Simulation summary

Q: What does DFT-r2SCAN give for Ba3Nb2O2(PO4)4 (P-1)?
A: The conduction-band density-of-states effective mass is 14 mₑ, the effective conduction band density of states (300 K) is 1.4e+21 cm⁻³, the energy separation to the next conduction band is 0.00 eV, the hole eff. mass is 3.9 mₑ, the valence band DOS mass is 3.8 mₑ and the effective DOS N_v (T = 300 K) is 1.9e+20 cm⁻³.

Task: estimate the DFT-HSE06 result for Rb2I2BrCl (Cm) (+1.12% shear deformation between [001] and [010]).
Answer: calculated lowest direct bandgap 3.014 eV

Task: estimate the HISS result for La2AsSe (P4/mmm).
Answer: Θ_D (elastic) 290.6 K

Q: What does DFT-r2SCAN give for ScSn (Cmcm)?
A: The compression modulus is 76 GPa.

Q: What does r2SCAN+rVV10 give for Er7Ni2Te2 (Imm2)?
A: The shear modulus is 35 GPa and the Young's modulus (Y) is 90 GPa.

Task: estimate the r2SCAN+rVV10 result for CsYAs2S7 (C2).
Answer: EFG V_zz (As) 8.08 ×10²¹ V/m², asymmetry parameter of the electric field gradient at As 0.11, magnitude of e²qQ/h at the As site 60.7 MHz and highest-frequency As NQR line 30.4 MHz

Q: What does DFT-r2SCAN give for V4AuAlC2 (P-6m2)?
A: The formation energy per atom is -0.5 eV/atom.

Q: What does DFT-r2SCAN give for MoPt2Ag (P4/mmm)?
A: The 11 component of the elastic stiffness tensor in Voigt notation is 373 GPa, the 12 component of the elastic stiffness tensor in Voigt notation is 105 GPa, the 13 component of the elastic stiffness tensor in Voigt notation is 156 GPa, the 33 component of the elastic stiffness tensor in Voigt notation is 277 GPa, the 44 component of the elastic stiffness tensor in Voigt notation is 84.4 GPa and the 66 component of the elastic stiffness tensor in Voigt notation is 70.0 GPa.

Task: estimate the DFT-r2SCAN result for W4BC (Pca21) (2/2 superlattice).
Answer: formation energy per atom -0.1 eV/atom

Task: estimate the DFT-HSE06 result for TlCdFe2Br8 (P1).
Answer: largest absolute integrated magnetization in any Fe atomic sphere 3.91 Bohr magnetons and largest absolute integrated magnetization in any Br atomic sphere 0.16 Bohr magnetons

Task: estimate the B1WC result for AgAuZnSiS4 (I-4) (-1% biaxial strain in the (001) plane).
Answer: calculated energy band gap 1.9 eV

Q: What does DFT-r2SCAN give for V7Fe (I4/mmm)?
A: The antiferromagnetic-to-paramagnetic transition temperature is 134 K, the mean-field estimate of the ordering temperature is 242 K, the paramagnetic Curie–Weiss temperature is -504 K, the bandwidth of the spin-wave dispersion is 200 meV and the highest magnon speed is 43 km s⁻¹.

Task: estimate the PET-OMat-S (machine-learned potential) result for fcc copper (ε_biax = +1.5% in the (110) plane).
Answer: average volume per atom 12 Å³ per atom
Experiment gives unstrained Cu (Fm-3m) a volume of 11.60 Å³/atom (diffraction).

Task: estimate the DFT-r2SCAN result for Au2In2Sn (Cmcm).
Answer: average net Bader charge per Au atom -0.90 e, average net Bader charge per In atom 0.62 e and average net Bader charge per Sn atom 0.55 e

Q: What does optB88-vdW give for PtTe (P63/mmc)?
A: The softest optical mode frequency at q = 0 (negative if unstable) is 44.84 cm-1.

Task: estimate the r2SCAN with HSE06 band edges result for antisite Ag on the Cd sublattice in Ag3BiCd2O6 (C2/m).
Answer: (0/+1) level relative to the valence band maximum 0.59 eV and (0/+1) level's depth below the conduction band minimum 0.16 eV

Q: What does DFT-r2SCAN give for MoRu (C2/m)?
A: The optical reflectivity R at 450 nm is 64 %, the optical reflectivity R at 550 nm is 65 %, the optical reflectivity R at 633 nm is 67 % and the optical reflectivity R at 650 nm is 67 %.

Q: What does r2SCAN with HSE06 band edges give for a Rb vacancy in RbIn5S8 (C2/m) (remark: further charges may be stable)?
A: The (-1/0) level relative to the valence band maximum is 0.49 eV and the (-1/0) level's depth below the conduction band minimum is 1.85 eV.

Q: What does r2SCAN+rVV10 give for Y2PCl2 (P-3m1)?
A: The colour parameter L* is 51, the a* coordinate in CIELAB color space is -9, the color parameter b* is -12 and the C*_ab is 15.

Task: estimate the r2SCAN+rVV10 result for Rb5O2Cl (I4/mcm).
Answer: hull distance 13 meV/atom, E_coh per atom 2.80 eV/atom and D_calc 3.91 g cm⁻³

Q: What does r2SCAN + spin-orbit coupling give for antifluorite dicalcium silicide?
A: The spin-orbit-induced spin splitting in the valence band is 0.00 meV, the spin-splitting parameter α of the valence band is 0.00 eV Å, the SOC-induced conduction-band spin splitting is 0.00 meV and the conduction band spin splitting parameter α_c is 0.00 eV Å.

Task: estimate the r2SCAN shifted to the HSE06 gap result for scheelite-type hafnium silicate (I41/a).
Answer: real part of the refractive index at 589 nm with the electric field perpendicular to c 1.96 and RI at 589 nm (along c) 1.94

Task: estimate the r2SCAN+D3(BJ)-ATM result for a neutral H vacancy (site 2 of 2) in orthorhombic BaH4P2O8 (60 atoms per supercell, pure elements as reference) (remark: doubtful: the cell isn't fully relaxed).
Answer: formation energy 3.1 eV

Q: What does r2SCAN+rVV10 give for La2Pt4ZnSi3 (P-4m2)?
A: The D_calc is 10.96 g cm⁻³, the decomposition energy ΔE_d (compound minus competing phases) is -11 meV/atom, the E_coh per atom is 6.03 eV/atom and the DOS at the Fermi level is 0.49 per eV per atom.

Q: What does r2SCAN+U+rVV10 give for CoTeO4 (P2/m)?
A: The antiferromagnetic-to-paramagnetic transition temperature is 23 K, the mean-field estimate of the ordering temperature is 42 K, the paramagnetic Curie–Weiss temperature is 7.6 K, the bandwidth of the spin-wave dispersion is 13 meV, the highest magnon speed is 2.4 km s⁻¹ and the lowest magnon velocity is 0.39 km s⁻¹.

Q: What does DFT-r2SCAN give for Mn5Co3 (Cmmm)?
A: The shear modulus is 99.4 GPa, the Young's modulus (Y) is 243 GPa, the Poisson's ratio σ is 0.22, the D_calc is 7.66 g cm⁻³, the bulk modulus B is 145 GPa and the universal anisotropy factor A_U is 0.62.

Task: estimate the HSE06 + spin-orbit coupling result for electron carriers in GaRhS3 (Pnma).
Answer: thermopower S with 1e+18 carriers/cm³ at 600 K -750 uV/K, thermopower S with 1e+19 carriers/cm³ at 600 K -552 uV/K, thermopower S with 1e+20 carriers/cm³ at 600 K -356 uV/K and thermopower S with 1e+21 carriers/cm³ at 600 K -173 uV/K

Q: What does DFT (LDA) give for the (001) surface of Zr2CuSi4 (Cmcm) (5.5 Å film) (remark: doubtful: it includes the strain energy of another functional's geometry)?
A: The surface formation energy is 2.1 J/m².

Q: What does DFT-PBEsol give for Ag3SF2 (Immm)?
A: The softest optical mode frequency at q = 0 (negative if unstable) is 17.88 cm-1.

Task: estimate the DFT-r2SCAN result for KNpV2O8 (C2/m).
Answer: average volume per atom 18 Å³ per atom

Task: estimate the DFT-r2SCAN result for Li3CrH2O2 (Cmmm).
Answer: EFG V_zz (Cr) 3.38 ×10²¹ V/m², asymmetry parameter of the electric field gradient at Cr 0.17, magnitude of e²qQ/h at the Cr site 12.3 MHz, highest-frequency Cr NQR line 6.16 MHz, EFG V_zz (O) -2.87 ×10²¹ V/m² and asymmetry parameter of the electric field gradient at O 0.34

Task: estimate the DFT-r2SCAN result for Mg3Ag4Ga2 (C2/m).
Answer: unscreened plasma frequency 5.68 eV, rms electron group velocity at E_F 9.68 ×10⁵ m/s, product of electrical resistivity ρ and carrier mean free path λ 15.8 ×10⁻¹⁶ Ω m², smallest principal plasma frequency 5.19 eV, maximum Drude plasma frequency 5.95 eV and best-axis ρλ 14.5 ×10⁻¹⁶ Ω m²